Within r2SCAN+rVV10, La8As3PS4 in R-3m is found to have an energy above hull (E_hull) of 4 meV per atom, a cohesive energy of the solid of 5.86 eV atom⁻¹, a total density of states (TDOS) at E_F of 0.38 per eV per atom, a band value of the electronic specific heat coefficient of 14.4 mJ/(mol K²) and a calculated density of 5.72 g cm⁻³.

Within DFT (r2SCAN), PrNi2Sb2 in P4/nmm (remark: 4f levels left out) is found to have an energy above hull (E_hull) of 0.0 meV per atom, a total density of states (TDOS) at E_F of 0.41 per eV per atom, a band value of the electronic specific heat coefficient of 4.85 mJ/(mol K²), a calculated density of 8.36 g cm⁻³ and a ΔH_f (incl. SOC) of -0.683 eV atom⁻¹.

Within DFT (r2SCAN), GdVOSe2 in C2/m is found to have an energy above hull (E_hull) of 38 meV per atom, a cohesive energy of the solid of 5.45 eV atom⁻¹, a total density of states (TDOS) at E_F of 0.05 per eV per atom, a band value of the electronic specific heat coefficient of 0.55 mJ/(mol K²) and a calculated density of 6.97 g cm⁻³.

Within DFT (r2SCAN), Y3Ni7Si2 in R-3m is found to have an energy above hull (E_hull) of 48 meV per atom, a cohesive energy of the solid of 5.08 eV atom⁻¹, a total density of states (TDOS) at E_F of 0.71 per eV per atom, a band value of the electronic specific heat coefficient of 20.0 mJ/(mol K²) and a calculated density of 7.02 g cm⁻³.

In the lab, Y5Pb3 (P63/mcm) shows a formation enthalpy of -0.672 eV per atom (by direct synthesis calorimetry). Within DFT (r2SCAN), Y5Pb3 in P63/mcm is found to have an energy above hull (E_hull) of 0.0 meV per atom, a cohesive energy of the solid of 4.38 eV atom⁻¹, a total density of states (TDOS) at E_F of 0.50 per eV per atom, a band value of the electronic specific heat coefficient of 9.44 mJ/(mol K²), a calculated density of 7.52 g cm⁻³ and a ΔH_f (incl. SOC) of -0.760 eV atom⁻¹.

Sc5HfAl6 in Immm was studied in DFT (r2SCAN), where its energy above hull (E_hull) equals 47 meV per atom, its cohesive energy of the solid equals 4.44 eV atom⁻¹, its total density of states (TDOS) at E_F equals 0.45 per eV per atom, its band value of the electronic specific heat coefficient equals 12.6 mJ/(mol K²), its calculated density equals 4.12 g cm⁻³ and its ΔH_f (incl. SOC) equals -0.431 eV atom⁻¹.

Hf2AgIn3 in P4/mmm was studied in DFT (r2SCAN), where its energy above hull (E_hull) equals 38 meV per atom, its cohesive energy of the solid equals 3.97 eV atom⁻¹, its total density of states (TDOS) at E_F equals 0.47 per eV per atom, its band value of the electronic specific heat coefficient equals 6.72 mJ/(mol K²), its calculated density equals 10.75 g cm⁻³ and its ΔH_f (incl. SOC) equals -0.176 eV atom⁻¹.

Within DFT (r2SCAN), MgIr2Ge in P4/mmm is found to have an energy above hull (E_hull) of 62 meV per atom, a cohesive energy of the solid of 5.33 eV atom⁻¹, a total density of states (TDOS) at E_F of 0.31 per eV per atom, a band value of the electronic specific heat coefficient of 2.96 mJ/(mol K²), a calculated density of 14.15 g cm⁻³ and a ΔH_f (incl. SOC) of -0.338 eV atom⁻¹.